Calculated properties

Al2C2HfTi3 (space group P3m1, trigonal); PET-OMat-S (machine-learned potential); lowest zone-center optical phonon frequency (negative if imaginary): 74.84 cm-1
VF4 (vanadium(IV) fluoride) (space group P21/c, monoclinic); r2SCAN; maximum local magnetic moment: 0.74 μ_B; magnetic polarization J: 0.00 T; E(lowest non-FM order) − E(FM): -10 meV per magnetic atom
rutile tungsten(IV) oxide (space group P42/mnm, tetragonal); RPBE; N(E) within ~0.4 eV of EF: 0.261 states/eV per atom
P3PrZn3 (space group P63/mmc, hexagonal); r2SCAN; crystallographic density Dx: 5.04 g/cc; energy relative to competing phases: -19 meV per atom
SrPtGeSb2 (space group I4mm); r2SCANh; net magnetic moment μ: 0.00 μ_B/atom
ScIrSn4 (space group P4/nbm); r2SCAN; crystallographic density Dx: 8.83 g/cc; energy relative to competing phases: 81 meV per atom; cohesion energy: 4.38 eV/atom; DOS(EF): 0.34 per eV per atom
V3BC (space group Cmcm); r2SCAN; maximum local magnetic moment: 0.25 μ_B; magnetic polarization J: 0.03 T; absolute value of the spin polarization at EF: 4 %
AsHgO3 (space group P-31m, trigonal); r2SCAN+rVV10 (remark: without LO-TO splitting); highest Γ-point phonon frequency: 744 cm-1
BeS2Zn (space group P3m1, trigonal), uniaxially strained by +1% along [0001]; LDA; electron band mass: 0.45 m_0
As4Bi2Se6Te3, freestanding sheet; PBE0@PBE; calculated band gap: 1.73 eV
HfIr2Mn (space group Fm-3m, cubic); r2SCAN; crystallographic density Dx: 16.17 g/cc; cohesion energy: 6.77 eV/atom; DOS(EF): 0.19 per eV per atom
antifluorite rubidium(I) oxide; r2SCAN+rVV10; crystallographic density Dx: 4.14 g/cc; energy relative to competing phases: -153 meV per atom; cohesion energy: 2.63 eV/atom; vs measured: density = 4 g/cm³ (cubic, 298 K), cohesive energy = 2.58 eV per atom (heats of formation)
TiW3Al2C2 (space group P3m1); SevenNet-l3i5 (machine-learned potential); lowest zone-center optical phonon frequency (negative if imaginary): 41.19 cm-1
CoNiPd2 (space group Cmmm, orthorhombic); EAM (force field); lowest zone-center optical phonon frequency (negative if imaginary): 53.09 cm-1
PRhS (space group Pmn21, orthorhombic); r2SCAN; cell volume per atom: 15.6 A^3/atom
hexagonal close-packed zinc metal; rev-vdW-DF2 (remark: doubtful: it relaxed to a cell whose proportions differ from the given one's by over 8%); cell volume per atom: 15.3 A^3/atom; vs measured: volume = 15.21 Å³/atom (diffraction)
BaS2 (barium disulfide) (space group C2/c, monoclinic); PBE; crystallographic density Dx: 3.72 g/cc; energy relative to competing phases: -22 meV per atom; cohesion energy: 4.12 eV/atom; vs measured: density = 3.84 g/cm³ (YbS2 type, single crystal, X-ray density, X-ray diffraction)
AlInN2 (space group P3m1, trigonal); PW91; hole eff. mass (directional harmonic avg.): 0.424 m_0
NiOsO4 (space group Cmcm); r2SCAN; maximum local magnetic moment: 1.42 μ_B; magnetic polarization J: 0.00 T
Al2As4SnZn (space group I-4, tetragonal), temperature: 300; PET-MAD, anharmonic (SCPH), static frequency at 300 K, on a structure that the potential relaxed and DFT didn't; static ω(Γ) of the lowest optical branch at T = 300 K (SCPH, MLIP): 79 cm-1
KAlBr4 (space group P212121); r2SCAN; net magnetic moment μ: 0.00 μ_B/atom
HoLaO2Te (space group I4mm, tetragonal); r2SCAN (remark: 4f levels left out); calculated minimum direct band gap: 2.69 eV
NaAlH2 (space group C2/m); r2SCAN; cell volume per atom: 17.8 A^3/atom
ClLi4N (space group R-3m, rhombohedral), C_N; r2SCAN, against HSE06's band edges; depth of the deepest CTL from the closest band edge: 1.12 eV; EC − ED: 2.12 eV; height of the impurity acceptor level above the valence-band edge: 1.72 eV
NaSb2Sn2 (space group R-3m, rhombohedral); r2SCAN+rVV10, harmonic; min. optical phonon freq. at Γ (DFT-r2SCAN, neg. if imag.): 28 cm-1; highest Γ-point phonon frequency without LO-TO splitting (r2SCAN): 153 cm-1; r2SCAN frequency of the softest cell-doubling mode (imaginary shown as negative): 15 cm-1; r2SCAN most negative phonon frequency (0 if no imaginary modes): 0 cm-1; maximum phonon frequency (r2SCAN): 163 cm-1; mean vibrational frequency from the r²SCAN functional: 103 cm-1
Ba2SiSe3F2 (space group Pnma); r2SCAN; crystallographic density Dx: 4.91 g/cc; energy relative to competing phases: 28 meV per atom; cohesion energy: 4.71 eV/atom
Cl4NaY (space group P3, trigonal); r2SCAN+rVV10; enthalpy of formation: -2.50 eV/atom
VAs (vanadium monoarsenide) (space group P63/mmc, hexagonal); r2SCAN; electrical resistivity at 300 K: 38.7 μΩ·cm; vs measured: VAs (Pnma): resistivity = 473 μΩ cm (powder, 300 K, four-lead)
NbO6SnSr2 (space group P4/mmm, tetragonal); SevenNet-l3i5 (machine-learned potential); C44: 53.22 GPa
Cu2SiTe4Zn (space group Pmn21, orthorhombic); r2SCAN; cell volume per atom: 26.6 A^3/atom
Li2PtGa (space group F-43m); r2SCAN+rVV10; net magnetic moment μ: 0.00 μ_B/atom
CsCuS (space group Cmcm); r2SCAN, on the structure from r2SCAN+rVV10; electronic contribution to the dielectric constant (r2SCAN): 4.01